First-principles data

r²SCAN+rVV10 with HSE06 band edges predicts that the CdTe (110) (F-43m)/SrTiO<sub>3</sub> (110) (Pm-3m) heterojunction has a barrier height for holes going from CdTe to SrTiO<sub>3</sub> of 2.20 eV and a barrier height for electrons going from SrTiO<sub>3</sub> to CdTe of 0.153 eV.

GGA-PBEsol predicts that Pb<sub>4</sub>HgSeTe<sub>4</sub> [I4mm, No. 107] has an average DOS within approximately ±0.2 eV of the Fermi level of 0.295 states/eV per atom.

r²SCAN gives Hf2ON2 [P1] an energy above the convex hull of 5 meV per atom, an atomisation energy per atom of 7.49 eV per atom, a density ρ of 10.49 g/cm^3 and an energy of formation including the spin-orbit interaction of -2.461 eV per atom.

r²SCAN predicts that Ti<sub>2</sub>Ge [P6<sub>3</sub>/mmc, No. 194] has a median-to-maximum ratio of the plasma frequencies along the three principal axes of 0.48, a total solar absorptance of a smooth, flat surface of 43 %, a localized surface plasmon resonance quality factor −ε<sub>1</sub>/ε<sub>2</sub> at 1550 nm of 0.00, an optical reflectance for 1550 nm light of 68 % and a polarised reflectance contrast ΔR at 1550 nm of 13 points.

r²SCAN gives Y<sub>5</sub>RhGa<sub>2</sub> [Pbam, No. 55] a DOS at the Fermi level of 0.68 per eV per atom.

r²SCAN+rVV10 predicts that CdSnGeBr<sub>6</sub> [P-31c, No. 163] has an average Bader charge of Cd of 1.09 e, an average Bader charge of Sn of 1.23 e, an average Bader charge of Ge of 1.02 e and an average Bader charge of Br of -0.56 e.

Hartree-Fock gives NaPt<sub>2</sub>Se<sub>3</sub> [R-3m, No. 166] (remark: doubtful: it relaxed to a cell whose proportions differ from the given one's by over 8%) an elastic constant C<sub>33</sub> of 29.88 GPa, an elastic constant C<sub>44</sub> of 0.69 GPa, a Poisson's ratio (Hill) of 0.346, a longitudinal acoustic velocity (polycrystalline average) of 2.572 km/s, a transverse acoustic velocity v<sub>T</sub> in polycrystalline form of 1.248 km/s and a θ<sub>D</sub> from the mean sound velocity of 142.1 K.

r²SCAN gives GdDyCu<sub>2</sub>O<sub>2</sub>Se<sub>2</sub> [P4mm, No. 99] an in-plane (ab) hole effective mass of 0.62 m_0 and a m<sub>h</sub>* (∥ c) of 3.0 m_0.

r²SCAN with HSE06 band edges gives F on O's site in calcite-type ScBO3 [R-3c] a ZPL energy for hole capture by the 0 charge state of 5.32 eV, an E<sub>rel</sub> (h⁺ capture at q = 0) of 1.07 eV, a mean phonon energy ħω for hole capture at q = 0 of 85 meV, a lower bound on the HR factor for hole capture at charge 0 of 12.6, a classical barrier for nonradiative hole capture in charge state 0 of 4.20 eV and a peak emission energy E<sub>em</sub> for hole capture at charge 0 (if radiative) of 4.25 eV.

r²SCAN predicts that Sr<sub>2</sub>ScGaS<sub>5</sub> [Cmc2<sub>1</sub>, No. 36] has an elastic modulus c<sub>11</sub> of 124 GPa, an elastic modulus c<sub>12</sub> of 28.1 GPa, an elastic modulus c<sub>13</sub> of 31.0 GPa, an elastic modulus c<sub>22</sub> of 73.0 GPa, an elastic modulus c<sub>23</sub> of 41.1 GPa and an elastic modulus c<sub>33</sub> of 74.3 GPa.

r²SCAN+rVV10 predicts that CsRbTl<sub>2</sub>Cl<sub>4</sub> [P2/m, No. 10] has a nearest-neighbour Tl–Cl distance of 3.18 Å, a nearest-neighbour Rb–Cl distance of 3.30 Å and a nearest-neighbour Cs–Cl distance of 3.37 Å.

r²SCAN+rVV10 predicts that BaLa<sub>5</sub>Se<sub>6</sub> [C2/m, No. 12] has an electron occupation of the 5p subshell per barium atom of 5.9, an E<sub>F</sub>-referenced center of mass of the occupied Ba 5p partial DOS of -14.02 eV, an electron occupation of the 5d subshell per lanthanum atom of 2.1, an electron occupation of the 4f subshell per lanthanum atom of 0.2, an E<sub>F</sub>-referenced center of mass of the occupied La 4f partial DOS of -2.37 eV and an electron occupation of the 4p subshell per selenium atom of 4.6.

rVV10 predicts that pseudobrookite MgTi<sub>2</sub>O<sub>5</sub> has a bulk modulus of 162 GPa. When it is measured, the bulk modulus is 158 GPa (karrooite (pseudobrookite type), disordered cations, K' fixed at 4, high-pressure X-ray diffraction).

HSE gives Rb<sub>3</sub>AlS<sub>3</sub> [C2/m, No. 12] a computed band-gap energy of 3.83 eV.

r²SCAN predicts that Sc<sub>4</sub>P<sub>3</sub>Se [Cmmm, No. 65] has a PDOS(E<sub>F</sub>) of scandium 3d orbitals per eV per atom of Sc of 0.36, a PDOS(E<sub>F</sub>) of phosphorus 3p orbitals per eV per atom of P of 0.056 and a PDOS(E<sub>F</sub>) of selenium 4p orbitals per eV per atom of Se of 0.049.

r²SCAN+rVV10 gives the SiO<sub>2</sub> (100) (I-42d)/Ca<sub>4</sub>Bi<sub>2</sub>O (001) (I4/mmm) interface, coincidence cell 2 a d<sub>min</sub> (film–substrate) of 2.04 Å.

r²SCAN gives SrSiO3 [Pm-3m] a bulk modulus of 229 GPa. In experiments on SrSiO3 (Pm-3m), the bulk modulus is 211 GPa (diamond-anvil cell P-V data).

HSE06 with spin–orbit coupling predicts that L12 Pt<sub>3</sub>Pb [Pm-3m, No. 221] has an intrinsic carrier concentration n<sub>i</sub> at T = 300 K of 4e+20 cm⁻³, an intrinsic carrier concentration n<sub>i</sub> at T = 600 K of 5.3e+20 cm⁻³ and an intrinsic carrier concentration n<sub>i</sub> at T = 900 K of 6.8e+20 cm⁻³.

r²SCAN+rVV10 predicts that Y2CuInTe4 [Cmcm] has an energy above the convex hull of 62 meV per atom, an atomisation energy per atom of 4.29 eV per atom, a density ρ of 5.98 g/cm^3 and an energy of formation including the spin-orbit interaction of -1.090 eV per atom.

r²SCAN predicts that K<sub>3</sub>PO<sub>4</sub> [Pnma, No. 62] has an average frequency weighted by the K partial VDOS of 135 cm⁻¹, an average frequency weighted by the P partial VDOS of 626 cm⁻¹ and an average frequency weighted by the O partial VDOS of 450 cm⁻¹.

PET-OMat-S (machine-learned potential) gives CaZn<sub>2</sub>Sn<sub>2</sub> [I4/mmm, No. 139] a mean atomic volume of 24.6 Å³/atom.

r²SCAN+rVV10 with HSE06 band edges gives the Cu<sub>i</sub> defect in chalcopyrite CuGaTe<sub>2</sub> [I-42d, No. 122] a ZPL energy for hole capture by the 0 charge state of 1.22 eV, an E<sub>rel</sub> (h⁺ capture at q = 0) of 0.28 eV, a mean phonon energy ħω for hole capture at q = 0 of 14 meV, a lower bound on the HR factor for hole capture at charge 0 of 20.0, a classical barrier for nonradiative hole capture in charge state 0 of 0.79 eV and a peak emission energy E<sub>em</sub> for hole capture at charge 0 (if radiative) of 0.94 eV.

r²SCAN+rVV10 predicts that Mg3In2Cl8 [R-3m] has a rigidity modulus of 9 GPa and a modulus of elasticity in tension of 22 GPa.

r²SCAN+U gives CaNiSi2O6 [C2/c] an energy above the convex hull of 0.0 meV per atom and a density ρ of 3.81 g/cm^3.

r²SCAN with HSE06 band edges predicts that the H<sub>i</sub> defect in TlPt<sub>2</sub>Se<sub>3</sub> [P-3m1, No. 164] (at the allowed chemical potentials that minimize its formation energy) has an E<sub>form</sub> (E<sub>F</sub> at midgap) of 1.80 eV.

r²SCAN gives YScTi<sub>2</sub>Ge<sub>2</sub> [P4mm, No. 99] a net magnetic moment μ of 0.00 μB/atom.

r²SCAN gives Sc<sub>4</sub>MnRh<sub>5</sub> [P4/mmm, No. 123] a rigidity modulus of 69.2 GPa, a modulus of elasticity in tension of 181 GPa, a Poisson coefficient of 0.30, a density ρ of 7.76 g/cm^3, a bulk modulus (K) of 154 GPa and a universal anisotropy index A^U of 0.04.

HSE06+D3 gives Ag2MoI4O14 [C2/c] a heat of formation of -0.52 eV per atom.

PET-OMat-S (machine-learned potential) predicts that Y2Mn3CoGa4 [P-4m2] (remark: not the ground state; without LO-TO splitting) has a top zone-centre optical mode of 266 cm⁻¹.

r²SCAN+rVV10 gives La<sub>2</sub>SbO [P4/nmm, No. 129] an electron occupation of the 5p subshell per antimony atom of 3.8, an E<sub>F</sub>-referenced center of mass of the occupied Sb 5p partial DOS of -2.61 eV, an electron occupation of the 2p subshell per oxygen atom of 4.7 and an E<sub>F</sub>-referenced center of mass of the occupied O 2p partial DOS of -5.50 eV.

r²SCAN+rVV10 gives BaAg<sub>2</sub>TiF<sub>8</sub> [P2/m, No. 10] a mean atomic volume of 15.2 Å³/atom.

r²SCAN gives Y<sub>4</sub>Rh<sub>3</sub> [I-43d, No. 220] a density ρ of 7.00 g/cm^3, an energy relative to competing phases of 51 meV per atom, an atomisation energy per atom of 5.43 eV per atom and a N(E<sub>F</sub>) of 0.59 per eV per atom.